compound & symmetry & case & method & remark & result \\
\hline
ZnHg3S2Se2 & Fmm2 & - & PET-OMat-S (machine-learned potential) & without LO-TO splitting & top optical phonon 264 cm⁻¹ \\
CdZnTe2 (100) [P-4m2] [zincblende (110)] grown on SrSb2O6 (10-11) [P-31m] & - & - & r2SCAN+rVV10 with HSE06 band edges & - & valence offset (film less substrate) 2.70 eV; conduction offset (film less substrate) -0.624 eV \\
tetragonal Ag2TaNbO6 & #123 & - & r2SCAN shifted to the HSE06 gap & - & refractive index at long wavelengths 2.34; electronic permittivity 5.50; refractive index at 589 nm 2.46; birefringence at long wavelengths 0.001; birefringence at 589 nm 0.003; Abbe number 15 \\
monoclinic Cu2AgZn2 & #12 & - & r²SCAN & - & field gradient Vzz (Cu) -0.92 ×10²¹ V/m²; field gradient's asymmetry (Cu) 0.35; quadrupole coupling size (Cu) 4.90 MHz; highest NQR line (Cu) 2.50 MHz; field gradient Vzz (Ag) -4.13 ×10²¹ V/m²; field gradient's asymmetry (Ag) 0.76 \\
monoclinic Cs2Fe(CO3)2 & #12 & - & r2SCAN+U & - & electron mass (along b) 2.5 m_e \\
monoclinic Na3SrNp2S6 & #12 & - & r²SCAN & - & site moments (Np) 3.31 μB \\
trigonal SrCa(OH)2Br2 & #156 & - & r²SCAN & - & electron mass (in the ab plane) 0.38 m_e; electron mass (along c) 0.36 m_e \\
non-crystalline Ge–Te–S (47 at.% Ge, 23 at.% Te and 30 at.% S) & - & - & r2SCAN+rVV10 & a learned potential made the glass & harmonic heat capacity (500 K) 0.333 J/(g K); harmonic heat capacity (600 K) 0.335 J/(g K) \\
monoclinic Li3SrCaPN4 & #4 & - & an estimate of Ce³⁺'s light (PBEsol ΔSCF and a learned potential's force constants) & - & estimated Stokes shift of Ce³⁺ 0.49 eV; estimated width of each of Ce³⁺'s two emission bands at 300 K 290 meV \\
monoclinic C6H12 & #14 & pressure: 1 GPa & r2SCAN+D3(BJ) & doubtful: the result may have an error that comes from the set-up or the analysis & mean electron mass 1.34 electron masses \\
tetragonal calcium copper oxychloride (Ca2CuO2Cl2) & #139 & - & r2SCAN and HSE06 & - & electronic permittivity 3.74; ionic permittivity 8.22; refractive index 1.93; birefringence 0.117; reflectance below the gap 0.101; electronic polarisability 12.9 Å³ per formula unit \\
monoclinic barium metaniobate (BaNb2O6) & #12 & at T = 300 K & r²SCAN & - & frequency below which heat is carried (50%) 59 cm-1; frequency below which heat is carried (90%) 416 cm-1 \\
orthorhombic Sr3Rh2Ga & #62 & - & r²SCAN & - & electrons per atom (filled shells, Rh 4d) 8.9; band centre from the Fermi level (filled shells, Rh 4d) -1.74 eV; electrons per atom (filled shells, Ga 4s) 1.5; band centre from the Fermi level (filled shells, Ga 4s) -6.62 eV; electrons per atom (filled shells, Ga 4p) 2.3; band centre from the Fermi level (filled shells, Ga 4p) -2.53 eV \\
monoclinic MnNi4Ge & #12 & - & r²SCAN & - & bulk modulus 187 GPa \\
hexagonal Nb2Fe3Zn & #194 & - & r²SCAN & - & resistivity times mean free path along worst axis 21.2 ×10⁻¹⁶ Ω m² \\
monoclinic K3Ta2AsS11 & #9 & (110) surface, terminated by S over KAsS, from the bulk band edges & r²SCAN & - & surface electron affinity 3.48 eV \\
rhombohedral La2PtSe & #166 & - & r2SCAN+rVV10 & - & mean Bader charge (La) 1.60 e; mean Bader charge (Pt) -1.82 e; mean Bader charge (Se) -1.38 e \\
orthorhombic Ba2BeZrS5 & #36 & - & r2SCAN+rVV10 & - & quadrupole coupling size (Zr) 39.7 MHz; highest NQR line (Zr) 11.7 MHz \\
monoclinic CoAlSi & #11 & - & r²SCAN & - & absorption of a small sphere in water (400 to 700 nm) 14 μm²/μm³; absorption of a small sphere in water (700 to 1350 nm) 7.7 μm²/μm³ \\
monoclinic Ac4N2O2BrCl & #8 & - & r2SCAN+D3(BJ)-ATM & - & mean electron mass 0.34 electron masses \\
orthorhombic AgCuSnSe4 & #74 & - & r²SCAN & - & states at the Fermi level per eV per atom of its element (Ag 4d) 0.18; states at the Fermi level per eV per atom of its element (Cu 3d) 0.55; states at the Fermi level per eV per atom of its element (Sn 5s) 0.019; states at the Fermi level per eV per atom of its element (Sn 5p) 0.032; states at the Fermi level per eV per atom of its element (Se 4p) 0.58 \\
tetragonal AgMg2AlTe4 & #121 & Co substituting for Al & r2SCAN+rVV10, against HSE06's band edges & - & defect's donor level, below the conduction-band bottom 2.49 eV; defect's acceptor level, above the valence-band top 0.66 eV; defect's deepest level, from the nearer band edge 0.66 eV \\
Au8Zn2Ga & C2/m & - & r²SCAN & - & bulk modulus 122 GPa \\
tetragonal W2MnNi9 & #123 & - & r²SCAN & - & energy of formation -0.02 eV per atom \\
famatinite Cu3SbS4 & I-42m & -1% uniaxial strain along [100] & SevenNet-l3i5 (machine-learned potential) & - & energy relative to the unstrained cell 0.192 meV/atom; uniaxial stress, positive in tension -0.297 GPa \\
tetragonal MgPt5As & #123 & - & r²SCAN & - & thermal expansion at 300 K (a) 8.6 ppm/K; thermal expansion at 300 K (b) 8.6 ppm/K; thermal expansion at 300 K (c) 12.1 ppm/K \\
orthorhombic Mg8AgAl2 & #71 & - & r²SCAN & - & absorption of a small sphere in water (400 to 700 nm) 6.9 μm²/μm³; absorption of a small sphere in water (700 to 1350 nm) 2.5 μm²/μm³ \\
TiCuSiAs & P4/nmm & - & r²SCAN & - & net moment 0.00 μB per atom \\
triclinic NiB8 & #2 & - & r²SCAN & - & volume 7.4 Å³ per atom \\
tetragonal Co2Rh2Be3Si & #115 & (112) surface, nonmagnetic calculation & r²SCAN & - & surface energy 2.62 J/m² \\
tetragonal Hf2VSi2 & #127 & - & r²SCAN & - & volume 16.3 Å³ per atom \\
tetragonal zirconium digermanide (ZrGe2) & #141 & - & r²SCAN & - & mean energy of a set of vacancies 0.82 eV \\